OsPa2 (I4/mcm) was studied in r2SCAN+rVV10, where its G-modulus equals 37 GPa and its modulus of elasticity in tension equals 103 GPa.

Mo6HfTl8O24 (C2/m) was studied in DFT-r2SCAN, where its V/N equals 18.1 Å3/atom.

Li2MnFe(BO3)2 (Cc) was studied in DFT-HSE06, where its theoretical bandgap equals 3.83 eV.

InHg3Li3Sb4 (P-43m) was studied in r2SCAN+rVV10, where its volumetric mass density equals 6.98 g/cm³, its energy above the convex hull of competing phases equals 37 meV atom⁻¹, its atomisation energy per atom equals 2.16 eV per atom and its density of states at the Fermi level equals 0.00 per eV per atom.

Within DFT-r2SCAN, GaRb3O3 (C2/m) is found to have an avg. on-site spring constant k of Rb of 47 N/m, an avg. on-site spring constant k of Ga of 345 N/m and an avg. on-site spring constant k of O of 145 N/m.

The O 1s core level of InMnO3 (P63/mmc) was studied in DFT-HSE06, where its binding energy EB (E_VBM = 0) equals 527.85 eV.

TlPF6 (R-3m) was studied in DFT-HSE06, where its volumetric mass density equals 4.512 g/cm³, its nearest-neighbor distance averaged over all atoms equals 1.801 Å, its cell length a equals 7.639 Å, its length of lattice vector c equals 7.632 Å and its average P-site bond length (6 nearest neighbors) equals 1.613 Å. When TlPF6 (phase not stated) is measured, the density is 4.6 g/cm³ (298 K).

CoFeS2 (Aem2) (at 300 K) was studied in r2SCAN+rVV10, where its lattice thermal conductivity along the a axis equals 12 W/(m K), its κL,b equals 12 W/(m K) and its lattice thermal conductivity along the c axis equals 2.5 W/(m K).

chalcopyrite AlGaN2 was studied in DFT-r2SCAN, where its theoretical bandgap equals 3.43 eV.

CuAu-I ordered GaInAs2 (P-4m2) was studied in HSE06 with spin-orbit coupling where it matters, at 300 K, where its m*_DOS,e (HSE06) equals 0.04 m_0.

Within r2SCAN+U, VTi2Sr3O8 (P-3m1) is found to have a paramagnetic Curie temperature θp of -44 K.

Within DFT-r2SCAN, Ag3CsS2 (C2/m) is found to have a number of 5p electrons per cesium atom in filled states of 6.0, a cesium 5p band centre (filled states only, valence band top at zero) of -8.75 eV, a number of 4d electrons per silver atom in filled states of 9.8, a silver 4d band centre (filled states only, valence band top at zero) of -3.88 eV, a number of 3p electrons per sulfur atom in filled states of 5.0 and a sulfur 3p band centre (filled states only, valence band top at zero) of -2.68 eV.

Within r2SCAN+rVV10, C17H12Br2S5 (P-1) is found to have a ⟨q_Bader⟩(C) of -0.11 e, a ⟨q_Bader⟩(H) of 0.07 e, a ⟨q_Bader⟩(S) of 0.23 e and a ⟨q_Bader⟩(Br) of -0.10 e.

MgFe4(PO4)4 (P-1) was studied in r2SCAN+U, where its EFG Vzz (Mg) equals 1.73 ×10²¹ V/m², its electric field gradient asymmetry η at the magnesium nucleus equals 0.95, its magnitude of the Mg quadrupole coupling constant equals 8.32 MHz and its highest NQR transition frequency for Mg equals 2.22 MHz.

Bi4Ca3Ba2 (P21/c) was studied in r2SCAN+rVV10, where its number of 5p electrons per barium atom in filled states equals 6.0, its barium 5p band centre (filled states only, valence band top at zero) equals -13.95 eV, its number of 6s electrons per bismuth atom in filled states equals 1.8, its bismuth 6s band centre (filled states only, valence band top at zero) equals -10.23 eV, its number of 6p electrons per bismuth atom in filled states equals 4.6 and its bismuth 6p band centre (filled states only, valence band top at zero) equals -1.71 eV.

Within r2SCAN+rVV10, Ni(111) on S-ended Ti2SC(0001) (211 MAX structure) is found to have an interfacial work of separation of 2.43 J m-2, a Wad (capped at 2γ_metal) of 2.43 J m-2, a contact angle (CA) of 91 ° and an interface spacing of 1.89 Å.

CoTaSi (F-43m) was studied in DFT-PBEsol, where its V/N equals 14.5 Å3/atom.

InAu (Cmcm) was studied in PET-OMat-S (machine-learned potential), where its V/N equals 21.8 Å3/atom.

ZnCu2Ca (P63/mmc) was studied in DFT-r2SCAN, where its V/N equals 18.7 Å3/atom.

Within GFN1-xTB (tight binding), Ge3SnC4 (Pm) is found to have a frequency of the lowest Γ-point optical mode (negative values denote imaginary frequencies) of 72.82 cm⁻¹.

Within DFT-r2SCAN, Zn5AgCa6 (Cmmm) is found to have a G-modulus of 24.2 GPa, a modulus of elasticity in tension of 59.7 GPa, a transverse contraction ratio of 0.23, a volumetric mass density of 3.82 g/cm³, a bulk modulus of 37.6 GPa and a universal anisotropy index A^U of 0.43.

Co3La (Pmmn) was studied in DFT-r2SCAN, where its La 5d partial density of states at the Fermi level per eV per La atom equals 0.55, its La 4f partial density of states at the Fermi level per eV per La atom equals 0.046 and its Co 3d partial density of states at the Fermi level per eV per Co atom equals 0.46.

Within r2SCAN+rVV10 with HSE06 band edges, Nd2O2Se (0001) with a MoSe2 (0001) overlayer (remark: 4f levels left out) is found to have a VBO (MoSe2 − Nd2O2Se) of -0.58 eV and a CBO (MoSe2 − Nd2O2Se) of -2.16 eV.

Within r2SCAN+rVV10, amorphous (ZnO)0.617(SnO2)0.319(Ga2O3)0.064 (remark: a learned potential made the glass) is found to have a Cahill-Watson-Pohl minimum thermal conductivity at T = 300 K of 0.94 W/(m K), a high-temperature limit of the Cahill-Pohl minimum thermal conductivity of 1.0 W/(m K), a longitudinal speed of sound of 4.99 km s⁻¹ and a transverse sound velocity of 2.53 km s⁻¹.

Within r2SCAN with spin–orbit coupling, InBi2S4Cl (C2/m) is found to have a spin-splitting energy ΔE (VB) of 0.00 meV, a valence-band linear Rashba/Dresselhaus spin-splitting coefficient of 0.00 eV Å, a conduction-band spin splitting of 0.00 meV and a spin-splitting coefficient αCB of 0.00 eV Å.

Re2NiRa4O12 (R-3m) was studied in r2SCAN+U, where its energy above the convex hull equals 0.0 meV atom⁻¹, its volumetric mass density equals 9.20 g/cm³ and its formation energy with SOC equals -2.467 eV per atom.

Within r2SCAN+rVV10, Pa3NaRb4Te8 (R-3m) is found to have a theoretical bandgap of 0.29 eV.

Al3GaN4 (P3m1) (external pressure of 20 GPa) was studied in DFT-HSE06, where its theoretical Eg^dir equals 5.408 eV. In the lab, Al0.75Ga0.25N (alloy, wurtzite, P63mc) shows a band gap of 5.25 eV (film, 300 K, deep-UV photoluminescence).

Within DFT-r2SCAN, AuCuF4 (P-1) (300 K) is found to have a frequency below which phonons contribute 50% of κL in 100 nm grains of 46 cm⁻¹ and a frequency below which phonons contribute 90% of κL in 100 nm grains of 195 cm⁻¹.

TcRb2I2Br4 (C2/m) was studied in DFT-HSE06, where its theoretical direct band gap equals 2.31 eV.

Within DFT-r2SCAN, Mo2Ta5 (C2/m) is found to have a G-modulus of 81.0 GPa, a modulus of elasticity in tension of 216 GPa, a transverse contraction ratio of 0.34, a volumetric mass density of 15.1 g/cm³, a bulk modulus of 220 GPa and a universal anisotropy index A^U of 0.23.

Within DFT-r2SCAN, SnAu3Cu2 (Cmmm) (keeping the Cu2In3Sn lattice) is found to have an average DOS within approximately ±0.2 eV of the Fermi level of 0.314 states/eV per atom.